DFT results

* chalcopyrite-type ZnSiP2: r2SCAN meta-GGA highest mode slope 6.9 cm-1/GPa, highest mode Gruneisen parameter 1.33, least Gruneisen parameter of modes from 50 cm-1 -0.5, bulk modulus 94 GPa [observed: bulk modulus 97.5 GPa (powder)]
* CuAuSn (I4/mmm): r2SCAN meta-GGA highest mode slope 3.8 cm-1/GPa, highest mode Gruneisen parameter 2.28, least Gruneisen parameter of modes from 50 cm-1 1.2, bulk modulus 103 GPa
* Cd4BeSe5 (I-4): r2SCAN+rVV10 highest mode slope 14.8 cm-1/GPa, highest mode Gruneisen parameter 1.94, least Gruneisen parameter of modes from 50 cm-1 -1.3, bulk modulus 58 GPa
* YAl2N3 (Cmc21): r2SCAN meta-GGA highest mode slope 6.0 cm-1/GPa, highest mode Gruneisen parameter 1.39, least Gruneisen parameter of modes from 50 cm-1 0.0, bulk modulus 176 GPa
* Ga2TeS2 (I41md): r2SCAN+rVV10 highest mode slope 9.6 cm-1/GPa, highest mode Gruneisen parameter 0.80, least Gruneisen parameter of modes from 50 cm-1 -1.4, bulk modulus 33 GPa
* α-BaZn2As2 (Pnma): r2SCAN meta-GGA highest mode slope 6.0 cm-1/GPa, highest mode Gruneisen parameter 1.55, least Gruneisen parameter of modes from 50 cm-1 -0.1, bulk modulus 59 GPa
* Hf3Al2 (P42/mnm): r2SCAN meta-GGA highest mode slope 4.7 cm-1/GPa, highest mode Gruneisen parameter 1.42, least Gruneisen parameter of modes from 50 cm-1 0.8, bulk modulus 122 GPa
* Sr2CuF6 (Cmce): r2SCAN meta-GGA highest mode slope 5.7 cm-1/GPa, highest mode Gruneisen parameter 0.81, least Gruneisen parameter of modes from 50 cm-1 -4.9, bulk modulus 72 GPa